First-principles data

r²SCAN run on Ca8Y in I4/mmm finished: formation energy = 0.05 eV per atom
r²SCAN run on MnPt5P in P4/mmm finished: magnetic moment = 0.67 μB per atom; vs experimental value: saturation moment per atom 0.6414 μB (layered tetragonal, single crystal, in a saturating field, 2 K, magnetisation)
r²SCAN shifted to the HSE06 gap + spin-orbit coupling run on CsPaB2O6 in Pmn21 finished: refractive index at 589 nm (along a) = 1.68, refractive index at 589 nm (along b) = 1.70, refractive index at 589 nm (along c) = 1.71
EAM (force field) run on CoPtPd2 in Pmmm finished: shear modulus (Hill average) = 69.25 GPa, Young's modulus (Hill average) = 189.8 GPa, Poisson's ratio (Hill average) = 0.371, longitudinal speed of sound in a polycrystal = 4.913 km/s, transverse speed of sound in a polycrystal = 2.226 km/s, elastic Debye temperature = 311.0 K
r²SCAN run on Y4Ir in I4/m finished: formation energy = -0.40 eV per atom
r²SCAN+rVV10 and r²SCAN run on ZnGa2TeSe3 in P1 finished: electron Frohlich coupling = 0.345, electron polaron binding = 9.8 meV, electron polaron mass = 0.17 m_e, hole Frohlich coupling = 0.642, hole polaron binding = 18 meV, mean longitudinal polar phonon = 28 meV
PBEsol run on Ga2Se2Te in I41md, -1% uniaxial strain along [001] (remark: without LO-TO splitting) finished: highest zone-center phonon = 283 cm⁻¹
r²SCAN-L run on Al2NP in Pmn21 finished: electron effective mass = 0.28 electron masses
HSE06 run on AgCu9 in P4/mmm, (110)-oriented surface, 5.5 Å thin film (remark: doubtful: it includes the strain energy of another functional's geometry) finished: surface energy = 1.27 J/m²
r²SCAN run on PaPuO4 in R-3m finished: hole mass (in the ab plane) = 5.9 m_e, hole mass (along c) = 4.8 m_e
r²SCAN run on La2MgAg4Ga3 in P-4m2 finished: width of hyperbolic range = 0.00 eV, mean interband ε2 from 800 to 2500 nm = 35
r²SCAN+rVV10 run on CrB (010) [Cmcm] with a VIr3 (100) [Pm-3m] overlayer finished: work of separation = 6.07 J/m², shortest distance across = 1.96 Å, contact potential = 0.127 eV
r²SCAN+rVV10 run on InS (010) [Pnnm] with a PbBr2 (001) [Pnma] overlayer finished: work of separation = 0.36 J/m², shortest distance across = 2.79 Å, interface dipole = -1.38 eV
SevenNet-l3i5 (machine-learned potential) run on InSbTe4 in P-1 (remark: without LO-TO splitting) finished: highest zone-center phonon = 149 cm⁻¹
r²SCAN run on Au8ZnAl2 in C2/m finished: states at the Fermi level = 0.19 per eV per atom
r²SCAN run on WCr3B2 in Fmm2 finished: field gradient Vzz (W) = -6.15 ×10²¹ V/m², field gradient's asymmetry (W) = 0.98, field gradient Vzz (B) = 1.17 ×10²¹ V/m², field gradient's asymmetry (B) = 0.29, quadrupole coupling size (B) = 1.14 MHz, highest NQR line (B) = 0.580 MHz
r²SCAN run on MnSe in R-3m finished: energy above hull = 23 meV/atom, cohesive energy = 3.80 eV/atom, density = 5.62 g/cm³; vs experimental value: MnSe (Fm-3m): density 5.55 g/cm³ (288 K); MnSe (α, Fm-3m): cohesive energy 697.9 kJ/mol (0 K, mass spectrometry)
HSE06 run on V3Cr5 in Im-3m, neutral point defect v_{Cr} (next to 8 Cr), supercell of 32 atoms finished: density of states within about 0.4 eV of the Fermi level = 0.616 states/eV per atom
MACE-MPA-0+D3(BJ) (machine-learned potential) run on Ga5Al3TeSe7 in P3m1 finished: formation energy = -0.59 eV per atom
r²SCAN run on Ca2AgRuO6 in R3 (remark: without LO-TO splitting) finished: highest zone-center phonon = 599 cm⁻¹
PET-OMat-S (machine-learned potential) run on Sc2S in P4/nmm, (100)-plane biaxial strain: -0.75% finished: lowest optical phonon at the zone centre (negative if imaginary) = 92.60 cm⁻¹
r²SCAN+D4 run on Hf2Te13 in C2/m finished: formation energy = -0.36 eV per atom
r²SCAN run on wurtzite boron monophosphide finished: electron density of states mass = 0.56 m_e, effective density of conduction states at 300 K = 1.1e+19 per cm³, hole mass = 0.42 m_e, hole density of states mass = 0.67 m_e, effective density of valence states at 300 K = 1.4e+19 per cm³, distance to the next valence band = 0.00 eV
r²SCAN run on CaPd6Sb4 in P-6m2 finished: resistivity times mean free path along worst axis = 20.8 ×10⁻¹⁶ Ω m²